orthorhombic FeCo2B [#62] by PBEsol+DMFT → electronic heat capacity coefficient γ 46.96 mJ/(mol K²)
trigonal Co3CuIn4 [#156] by PBEsol+DMFT → electronic heat capacity coefficient γ 164.48 mJ/(mol K²)
rhombohedral PdPtH6 [#148] by PBEsol+DMFT → electronic heat capacity coefficient γ 2.392 mJ/(mol K²)
trigonal Ni9InSb2 [#164] by PBEsol+DMFT → electronic heat capacity coefficient γ 15.10 mJ/(mol K²)
monoclinic Ru4CoIr7 [#5] by PBEsol+DMFT → electronic heat capacity coefficient γ 33.26 mJ/(mol K²)
cubic perovskite BaCrO3 [#221] by PBEsol+DMFT (remark: not the ground state) → electronic heat capacity coefficient γ 29.665 mJ/(mol K²)
cubic ordered Ta0.5Nb0.5W [#225] by PBEsol+DMFT → electronic heat capacity coefficient γ 3.282 mJ/(mol K²)
tetragonal Co2RhAl [#123] by PBEsol+DMFT → electronic heat capacity coefficient γ 47.12 mJ/(mol K²)
B20 MnGe, biaxially strained by +1% in the (111) plane by PBEsol+DMFT → electronic heat capacity coefficient γ 21.70 mJ/(mol K²) [experiment: unstrained MnGe (P213): Sommerfeld coefficient 16 mJ/(mol K²)]
PtNi2 [I41/amd], (001) surface, 16.5 Å film by PBEsol+DMFT (remark: doubtful: the k-mesh, or the interpolation on it, may be too coarse) → electronic heat capacity coefficient γ 34.83 mJ/(mol K²)
TiNbSi [I4mm] by PBEsol+DMFT → electronic heat capacity coefficient γ 7.542 mJ/(mol K²)
trigonal Co2In2Ge [#164] by PBEsol+DMFT → electronic heat capacity coefficient γ 11.590 mJ/(mol K²)
monoclinic Ru2CoNi2 [#12] by PBEsol+DMFT → electronic heat capacity coefficient γ 58.05 mJ/(mol K²)
monoclinic Ir2Co2PdAl5 [#12] by PBEsol+DMFT → electronic heat capacity coefficient γ 26.77 mJ/(mol K²)
hcp Ni by PBEsol+DMFT → electronic heat capacity coefficient γ 27.06 mJ/(mol K²) [experiment: Ni (Fm-3m): Sommerfeld coefficient 7.02 mJ/(mol K²) (low temperature, low-temperature heat capacity)]
tetragonal Co4Al3Si [#123], at a pressure of 10 GPa by PBEsol+DMFT → electronic heat capacity coefficient γ 20.096 mJ/(mol K²)
tetragonal La2Ni2SnSiP2 [#99] by PBEsol+DMFT → electronic heat capacity coefficient γ 11.600 mJ/(mol K²)
tetragonal HfNb2In [#123] by PBEsol+DMFT → electronic heat capacity coefficient γ 11.312 mJ/(mol K²)
rhombohedral PdPt2Te3Se3 [#146] by PBEsol+DMFT → electronic heat capacity coefficient γ 8.748 mJ/(mol K²)
Zr2Nb [P4/nmm], (001) surface, 11.3 Å film by PBEsol+DMFT → electronic heat capacity coefficient γ 10.941 mJ/(mol K²)
orthorhombic Hf3Co6Al2In [#71] by PBEsol+DMFT → electronic heat capacity coefficient γ 75.43 mJ/(mol K²)
tetragonal ErTiGe [#129], (001) facet, 7.6 Å thin film by PBEsol+DMFT → electronic heat capacity coefficient γ 7.383 mJ/(mol K²)
tetragonal Mn3Si4 [#139] by PBEsol+DMFT → electronic heat capacity coefficient γ 13.265 mJ/(mol K²)
trigonal VTi4S6Se4 [#156], cell parameters taken from VSn4S6Se4 by PBEsol+DMFT → electronic heat capacity coefficient γ 87.87 mJ/(mol K²)
cubic Ru3Pt5Al8 [#221] by PBEsol+DMFT → electronic heat capacity coefficient γ 17.89 mJ/(mol K²)
orthorhombic VWB4 [#47], periodic 1/1 multilayer by PBEsol+DMFT → electronic heat capacity coefficient γ 7.674 mJ/(mol K²)
L12 Pd3Sn, biaxially strained by -3% in the (111) plane by PBEsol+DMFT → electronic heat capacity coefficient γ 1.468 mJ/(mol K²)
hexagonal CoPd2InSb [#187] by PBEsol+DMFT → electronic heat capacity coefficient γ 14.565 mJ/(mol K²)
trigonal Ta5NbC3 [#156] by PBEsol+DMFT → electronic heat capacity coefficient γ 4.635 mJ/(mol K²)
monoclinic Fe3CoMn2 [#12], biaxially strained by -1.6% in the (001) plane by PBEsol+DMFT → electronic heat capacity coefficient γ 43.854 mJ/(mol K²)
tetragonal Ti2Co8CuNi [#115] by PBEsol+DMFT → electronic heat capacity coefficient γ 132.7 mJ/(mol K²)
MgTi2O4 [Fd-3m] by PBEsol+DMFT → electronic heat capacity coefficient γ 23.513 mJ/(mol K²)